In the lab, CaTe (Fm-3m) shows a standard entropy of 80.8 J/(mol K) (B1, 298.15 K). We ran DFT (LDA) on rock salt CaTe and found that its orientation-averaged linear thermal expansion coefficient α<sub>L</sub>(300 K) is 14.55 ×10⁻⁶ K⁻¹, its overall Grueneisen parameter (T = 300 K) is 1.464, its constant-pressure heat capacity at 300 K is 49.00 J/(mol K) and its third-law entropy at 298.15 K is 78.88 J/(mol K).
We ran a learned potential, harmonic, at constant volume, on a structure that the potential relaxed and DFT didn't on SrNiN [P4<sub>2</sub>/mmc] and found that its constant-volume heat capacity C<sub>V</sub> at 298 K (MLIP, harmonic approximation) is 62.1 J/(mol K).
When RbIr<sub>2</sub>P<sub>2</sub> [I4/mmm] (element: Ir) is calculated with r2SCAN, harmonic, at constant volume, the C<sub>V</sub>(298 K) from r2SCAN harmonic phonons is 113.0 J/(mol K).
As measured, GeO2 (P42/mnm) has a linear thermal expansion coefficient of 4.51 10⁻⁶/K (tetragonal, 300 K, directional average), a Grüneisen parameter of 1.166 (rutile, 293 K, thermal, from Hill average bulk modulus, ultrasonic pulse), a heat capacity of 50.166 J/(mol K) (tetragonal, 298 K) and a standard entropy of 39.71 J/(mol K) (tetragonal, 298 K). We ran DFT-PBEsol on rutile GeO2 [P42/mnm] and found that its orientation-averaged linear thermal expansion coefficient α<sub>L</sub>(300 K) is 5.592 ×10⁻⁶ K⁻¹, its overall Grueneisen parameter (T = 300 K) is 1.224, its constant-pressure heat capacity at 300 K is 52.35 J/(mol K) and its third-law entropy at 298.15 K is 42.30 J/(mol K).
In experiments on Al (Fm-3m), the linear thermal expansion coefficient is 23 10⁻⁶/K (293 K, selected literature value), the Grüneisen parameter is 2.1 (close-packed), the heat capacity is 24.3 J/(mol K) (at STP) and the standard entropy is 6.75 cal/(mol K) (298 K, heat capacity integration). We ran PET-OMAD-S (machine-learned potential) on alpha-Al and found that its orientation-averaged linear thermal expansion coefficient α<sub>L</sub>(300 K) is 17.59 ×10⁻⁶ K⁻¹, its overall Grueneisen parameter (T = 300 K) is 1.842, its constant-pressure heat capacity at 300 K is 23.43 J/(mol K) and its third-law entropy at 298.15 K is 26.48 J/(mol K).
We ran PBEsol, quasi-harmonic to first order, at constant pressure, with the electrons' part, if any on Th<sub>4</sub>Os<sub>3</sub> [I-43d] and found that its C<sub>p</sub> at 300 K (PBEsol) is 176.4 J/(mol K).
We ran r2SCAN, harmonic, at constant volume on CsCl-type ThTe (at: M) and found that its C<sub>V</sub>(298 K) from r2SCAN harmonic phonons is 49.0 J/(mol K).
We ran PBEsol, harmonic on CsAc<sub>2</sub>CuSe<sub>3</sub>S [Cmcm] (element: Cu) and found that its top-to-bottom frequency ratio of the lowest-lying gap in the PBEsol phonon spectrum (1 when there is no gap) is 1.09, its ZPE (PBEsol) is 20.9 meV per atom, its harmonic lattice entropy at 298 K from PBEsol phonons is 353.6 J/(mol K), its PBEsol copper phonon band center is 93 cm^-1, its mean force constant of Cu (PBEsol) is 39 N/m and its PBEsol rms displacement of Cu along one axis at 0 K is 0.0591 angstrom.